Laboratory data

| compound | volume of the unit cell, measured |
|---|---|
| MnFe2O4 (spinel, Fd-3m, 56 atoms per cell) | 615.7 Å³, or 11.00 Å³ per atom |
| Cs2(AuCl2)(AuI4) (tetragonal distorted perovskite, I4/mmm, Z = 2, powder X-ray diffraction) | 699.9 Å³, or 35.00 Å³ per atom |
| GaSe (epsilon-GaSe, hexagonal layered, P-6m2, Z = 4, powder X-ray diffraction) | 193.6 Å³, or 24.20 Å³ per atom |
| PbTe (NaCl type (B1), Fm-3m, Z = 4) | 267.1 Å³, or 33.39 Å³ per atom |
| C6H6BO4N (P21/c, Z = 4, 150 K, diffraction) | 735 Å³, or 10.21 Å³ per atom |
| C6H7ON3 (P212121, 68 atoms per cell, 298 K, diffraction) | 643.6 Å³, or 9.46 Å³ per atom |
| PrNi5 (Zn5Ca type, P6/mmm, Z = 1) | 84.24 Å³, or 14.04 Å³ per atom |
| BaTiO3 (E2_1 (perovskite type), Pm-3m, 5 atoms per cell) | 63.04 Å³, or 12.61 Å³ per atom |
| USb (Fm-3m, 8 atoms per cell, single crystal) | 239.5 Å³, or 29.94 Å³ per atom |
| ZnSe (wurtzite, P63mc, 4 atoms per cell) | 90.76 Å³, or 22.69 Å³ per atom |
| Fe2W (C14 (MgZn2 type), P63/mmc, 12 atoms per cell) | 150.4 Å³, or 12.53 Å³ per atom |
| Cs3Tl2Cl9 (R-3c, hexagonal axes, Z = 6, diffraction) | 2596 Å³, or 30.91 Å³ per atom |
| CeOs4As12 (Im-3, 34 atoms per cell, X-ray diffraction) | 619.5 Å³, or 18.22 Å³ per atom |
| SeO2 (P42/mbc, 24 atoms per cell, 173 K, diffraction) | 351.5 Å³, or 14.65 Å³ per atom |
| SmCuTeS (Pbca, 32 atoms per cell, 153 K, X-ray diffraction) | 715.4 Å³, or 22.36 Å³ per atom |
| CaTiO3 (Pnma, 20 atoms per cell, diffraction) | 223.3 Å³, or 11.17 Å³ per atom |
| SrUO4 (R-3m, hexagonal axes, 18 atoms per cell) | 253.3 Å³, or 14.07 Å³ per atom |
| H9C3N2O2 (P21/c, Z = 4, 298 K, diffraction) | 553.5 Å³, or 8.65 Å³ per atom |
| NaAlP2S6 (Fdd2, Z = 8) | 1837 Å³, or 22.97 Å³ per atom |
| HfGeS (P4/nmm, 6 atoms per cell) | 103.5 Å³, or 17.25 Å³ per atom |
| GaSe (P-6m2, Z = 4, diffraction) | 193.1 Å³, or 24.14 Å³ per atom |
| NpTe (NaCl type, Fm-3m, 8 atoms per cell) | 238.1 Å³, or 29.76 Å³ per atom |
| LiBr (Fm-3m, 8 atoms per cell, 298 K) | 165.5 Å³, or 20.68 Å³ per atom |
| Cs2MnF4 (tetragonal, high-temperature form, I4/mmm, 14 atoms per cell, X-ray powder diffraction) | 271.8 Å³, or 19.41 Å³ per atom |
| LiB3O5 (Pna21, Z = 4, 123 K, diffraction) | 323.2 Å³, or 8.98 Å³ per atom |
| Ta4AlC3 (β, 413 MAX phase, P63/mmc, Z = 2) | 196.1 Å³, or 12.25 Å³ per atom |
| Ca3Mn2Si3O12 (Ia-3d, Z = 8, diffraction) | 1758 Å³, or 10.99 Å³ per atom |
| Na4Mn3P4O15 (Pna21, Z = 4, diffraction) | 1288 Å³, or 12.38 Å³ per atom |
| PtI4 (I41/a, Z = 8) | 1425 Å³, or 35.64 Å³ per atom |
| InHg (R-3m, hexagonal axes, Z = 3, diffraction) | 146.1 Å³, or 24.34 Å³ per atom |
| ScMn6Ge6 (HfFe6Ge6 type, P6/mmm, Z = 1) | 187.9 Å³, or 14.45 Å³ per atom |
| Sr2Cu3O2Se2 (I4/mmm, 18 atoms per cell, powder neutron diffraction) | 296.8 Å³, or 16.49 Å³ per atom |